1. ZrCo3Si2 (space group P6/mmm): r2SCAN meta-GGA DOS at EF 0.45 per eV per atom
2. monoclinic cadmium metasilicate, -2% uniaxial strain parallel to [010]: HSE06 hybrid DFT computed smallest direct gap 4.453 eV [lab value: unstrained CdSiO3 (P21/c): band gap = 5.1 eV (powder, 10 K, synchrotron UV-VUV luminescence excitation edge)]
3. Zr2Pd4Pt3 (space group #12): r2SCAN meta-GGA DOS at EF with SOC 0.57 per eV per atom
4. chalcopyrite magnesium silicon arsenide: r2SCAN+rVV10 E_f -0.41 eV per atom
5. rhombohedral lanthanum oxyfluoride (space group #166): r2SCAN+rVV10 E_f -4.20 eV per atom [lab value: formation enthalpy = -1211 kJ/mol (powder, 298 K, oxide melt drop solution calorimetry)]
6. dolomite-type BaB2TiO6: DFT (PBEsol) min. optical phonon freq. at Γ (imag. as negative) 83.46 cm⁻¹, directionally averaged lattice thermal conductivity κL at 300 K 2.381 W/m-K, in-plane (⊥ c) lattice thermal conductivity at 300 K 3.132 W/m-K, lattice thermal conductivity in the c direction at 300 K 0.878 W/m-K, average lattice thermal conductivity of the isotopically pure crystal at 300 K 2.394 W/m-K
7. CaZrP (space group #129): r2SCAN meta-GGA average Bader volume per Ca atom 14.6 Å^3, average Bader volume per Zr atom 18.9 Å^3, average Bader volume per P atom 32.7 Å^3
8. Rh2PdZn9 (space group #123): r2SCAN meta-GGA bare plasma frequency ωpl 5.77 eV, root-mean-square Fermi velocity 7.09 ×10⁵ m/s, interconnect figure of merit ρλ 11.0 ×10⁻¹⁶ Ω m², lowest free-carrier plasma energy 5.06 eV, maximum plasma energy ħω_p 6.09 eV, resistivity scaling figure of merit ρλ for the best axis 9.92 ×10⁻¹⁶ Ω m²
9. baddeleyite (zirconia), Na interstitial: r2SCAN with HSE06 band edges (remark: further charges may be stable) number of singly occupied orbitals in the +1 charge state 0.00, number of singly occupied orbitals in the 0 charge state 1
10. Au2AgCu (space group #65): DFT-LDA density of electronic states g(E) within roughly 0.2 eV on either side of the Fermi level 0.270 states/eV per atom, average electron speed at the Fermi level 11.12 10⁵ m/s
11. BaNi2Zn (space group #166): r2SCAN meta-GGA Ba 5d partial density of states at the Fermi level per eV per Ba atom 0.47, Ni 3d partial density of states at the Fermi level per eV per Ni atom 0.69, Zn 3d partial density of states at the Fermi level per eV per Zn atom 0.018
12. K5ThF9 (space group #36): r2SCAN meta-GGA mean atomic volume 17.6 Å3/atom [lab value: volume = 18.11 Å³/atom (diffraction)]